r²SCAN gives InGa3Al (I4mm) a formation energy of 0.07 eV/atom.
r²SCAN predicts that rhombohedral Sc3Cr3S7 (R3) has a formation energy of -1.55 eV/atom.
r2SCAN+rVV10 predicts that rhombohedral NaSnAs (R3m) has a formation energy of -0.39 eV/atom.
r2SCAN+U predicts that monoclinic Li2Fe4MoO8 (C2/m) has a formation energy of -1.76 eV/atom.
r2SCAN+U predicts that MgMn2F6 (R-3) has a formation energy of -3.15 eV/atom.
r2SCAN+rVV10 predicts that RbBrCl2 (Pnma) has a formation energy of -1.29 eV/atom. Experimentally, RbBrCl2 (phase not stated) has a formation enthalpy of -116.2 kcal/mol (298 K).
r²SCAN gives cubic MgTa3H8 (Pm-3m) a formation energy of -0.08 eV/atom.
r²SCAN gives LaNi4Al (P-6m2) a formation energy of -0.37 eV/atom. Experiment gives LaNi4Al (alloy, P6/mmm) a formation enthalpy of -283.2 kJ/mol (298.15 K, solution calorimetry in HCl).
PET-OMat-S (machine-learned potential) gives trigonal WSi2C3 (P3m1) a formation energy of 0.11 eV/atom.
r²SCAN predicts that tetragonal PtPb4 (P4/nbm) has a formation energy of -0.17 eV/atom.
r²SCAN gives Y2CTe (R-3m) a formation energy of -1.09 eV/atom.
r2SCAN+rVV10 predicts that orthorhombic Eu2PO3N (Cmc21) has a formation energy of -2.53 eV/atom.
HSE06 predicts that BaLaMgTaO6 (I-4) has a formation energy of -3.18 eV/atom.
PBE gives triclinic RbBi2F7 (P-1) a formation energy of -2.46 eV/atom.
r2SCAN+rVV10 predicts that HgUO4 (Cmmm) has a formation energy of -2.31 eV/atom.
r²SCAN predicts that trigonal LiSr2NI2 (P-3m1) has a formation energy of -1.32 eV/atom.
r²SCAN predicts that tetragonal ordered InP0.5Sb0.5 (P4/mmm) has a formation energy of 0.03 eV/atom.